Simulation summary

We ran PBEsol on CsCl-type OsSi and found that its lattice constant a is 2.938 Å, its density is 14.29 g/cm³, its mean distance to the nearest neighbour is 2.545 Å and its mean distance from Os to its 8 nearest neighbours is 2.545 Å. Experiment gives it a = 2.963 Å (CsCl type) and a density of 13.98 g/cm³ (CsCl type).
We ran PBEsol on B2 RuAl in Pm-3m and found that its lattice constant a is 2.976 Å, its density is 8.070 g/cm³ and its mean distance to the nearest neighbour is 2.577 Å. In the lab, RuAl (Pm-3m) shows a = 2.992 Å (diffraction) and a density of 7.95 g/cm³ (B2).
When Hf3SSe5 in Cm is calculated with PBE+D3(BJ), the lattice constant a is 13.69 Å, the lattice constant b is 3.703 Å, the lattice constant c is 8.805 Å, the density is 7.429 g/cm³, the mean distance to the nearest neighbour is 2.621 Å and the β of the conventional cell is 105.5 °.
When hcp Sc in P63/mmc (at 6 GPa) is calculated with PBEsol, the lattice constant a is 3.185 Å, the lattice constant c is 4.918 Å, the density is 3.457 g/cm³, the mean distance to the nearest neighbour is 3.070 Å, the shortest distance from Sc to its first shell of neighbours is 3.070 Å and the longest distance from Sc to its first shell of neighbours is 3.185 Å. Experiment gives Sc (hexagonal, P63/mmc) at ambient pressure a density of 2.989 g/cm³. Experiment gives Sc (α, P63/mmc) at ambient pressure a = 3.309, c = 5.268 Å (298 K).
We ran PBEsol on ZnO ((0001) plane strained biaxially by +3.6%) and found that its lattice constant a is 3.348 Å, its lattice constant c is 5.004 Å, its density is 5.565 g/cm³, its mean distance to the nearest neighbour is 1.997 Å, its shortest distance from Zn to its first shell of neighbours is 1.997 Å and its longest distance from Zn to its first shell of neighbours is 2.000 Å. When unstrained ZnO (wurtzite, P63mc) is measured, a = 3.249, c = 5.207 Å (298 K, natural zincite). When unstrained ZnO (zincite, P63mc) is measured, the density is 5.675 g/cm³ (298 K, theoretical, from X-ray diffraction).
We ran PBEsol on AlNbC2 in P3m1 and found that its lattice constant a is 3.551 Å, its lattice constant c is 4.487 Å, its density is 4.878 g/cm³ and its mean distance to the nearest neighbour is 2.056 Å.
When AlBN2 in R3m ((0001) plane strained biaxially by +1.6%) is calculated with PBEsol, the lattice constant a is 2.893 Å, the lattice constant c is 13.96 Å, the density is 3.242 g/cm³, the mean distance to the nearest neighbour is 1.652 Å, the shortest distance from B to its first shell of neighbours is 1.517 Å and the longest distance from B to its first shell of neighbours is 1.517 Å.
When ordered ZnSn0.5Ge0.5O3 in R3 is calculated with r2SCAN, the lattice constant a is 5.158 Å, the lattice constant c is 13.89 Å, the density is 6.509 g/cm³, the mean distance to the nearest neighbour is 1.947 Å, the shortest distance from Sn to its first shell of neighbours is 2.034 Å and the longest distance from Sn to its first shell of neighbours is 2.104 Å.